Computed values

formula  symmetry  method  bulk modulus B0 [GPa]  observed
C16H20Cl2FeMnN6O2  P-1  r2SCAN+rVV10  16  -
FeNiSi2  P4/mmm  HSE06  198  -
Li3(B2H7)(BH4)2  P1  r2SCAN  15  -
Ba2ScAu3Sb4  P-4m2  r2SCAN+rVV10  65  -
C6H4BrHgNO2  C2/c  r2SCAN+rVV10  18  -
zinc tetracyanoborate  P-3m1  PET-MAD-S 1.6+D3(BJ) (machine-learned potential)  21  -
potassium lead hexanitronickelate(II)  Fm-3  r2SCAN+U  38  -
AgAl5Te8  C2  r2SCAN+rVV10  35  -
Ta3Nb5Pt2  Amm2  PBEsol  208  -
C17H12BrNO  P-1  r2SCAN+rVV10  13  -
CaNi2O4  Pbcm  r2SCAN+U  147  -
CsSCN  Pnma  r2SCAN+rVV10  16  bulk modulus = 13.2 GPa (adiabatic)